Within r2SCAN+SOC, Ru2LaP2 in Fmmm, No. 69 is found to have a density of states within about 0.4 eV of the Fermi level of 0.481 states/eV per atom. A neutral Pt-on-Zr antisite in MgZr2Pt2 in P4/mbm (30-atom cell) was studied in HSE06, where its density of states within about 0.4 eV of the Fermi level equals 0.517 states/eV per atom. Within PBEsol, a Cd-on-Zn substitution in ZnNiPd2 in P4/mmm, No. 123 (1 in every 8 substituted) is found to have a density of states within about 0.4 eV of the Fermi level of 1.020 states/eV per atom, a spin polarisation near the Fermi level of -22.34 %, a net spin moment of the cell of 2.393 μB and a largest spin moment on one atom of 0.282 μB. Within PBEsol, VAlNa2O4 in P2/m, No. 10 (remark: not the ground state) is found to have a density of states within about 0.4 eV of the Fermi level of 0.461 states/eV per atom and a largest spin moment on one atom of 1.612 μB. SnFe3 in Immm, No. 71 was studied in LDA, where its density of states within about 0.4 eV of the Fermi level equals 0.982 states/eV per atom, its spin polarisation near the Fermi level equals -26.39 % and its largest spin moment on one atom equals 2.522 μB. When SnFe3 (P63/mmc) is measured, the ordered moment is 2.27 μB (single crystal, for Fe, 2 K, SQUID saturation magnetisation per Fe). Within r2SCAN+rVV10, a Pt-on-Cu substitution in CuAuY2Si2 in P-6m2, No. 187 (1 in every 4 substituted) is found to have a density of states within about 0.4 eV of the Fermi level of 0.365 states/eV per atom. Within r2SCAN-L, Ga7Ag2LaCa2 in R-3m, No. 166 (in the Ca2LaAg2Al7 lattice) is found to have a density of states within about 0.4 eV of the Fermi level of 0.382 states/eV per atom. Within MVS, ferberite (WFeO4) in P2/c, No. 13 ((001) plane strained biaxially by +1.5%) is found to have a density of states within about 0.4 eV of the Fermi level of 0.451 states/eV per atom, a spin polarisation near the Fermi level of -99.62 % and a largest spin moment on one atom of 3.766 μB. In experiments on unstrained WFeO4 (P2/c), the ordered moment is 4.75 μB (for Fe, 30 K, neutron powder diffraction). Within mBEEF, a Fe-on-Ir substitution (4-fold site) in Ir3MgSr2Sb4 in C222, No. 21 (1 in every 9 substituted) is found to have a density of states within about 0.4 eV of the Fermi level of 0.455 states/eV per atom, a spin polarisation near the Fermi level of -5.86 %, a net spin moment of the cell of 3.248 μB and a largest spin moment on one atom of 2.990 μB. A neutral Al antisite on the Sc site in AlSc3O in Pm-3m, No. 221 (supercell size: 40 atoms) was studied in r²SCAN, where its density of states within about 0.4 eV of the Fermi level equals 0.653 states/eV per atom. Within vdW-DF3-opt2, a neutral Hf vacancy (13-fold site) in Hf6RuAl2 in P-62m (27-atom cell) is found to have a density of states within about 0.4 eV of the Fermi level of 0.978 states/eV per atom. Within r2SCAN+D3(BJ)-ATM, a neutral N vacancy (next to 6 Zr) in HfZr3N4 in P-6m2 (32-atom cell) is found to have a density of states within about 0.4 eV of the Fermi level of 0.297 states/eV per atom.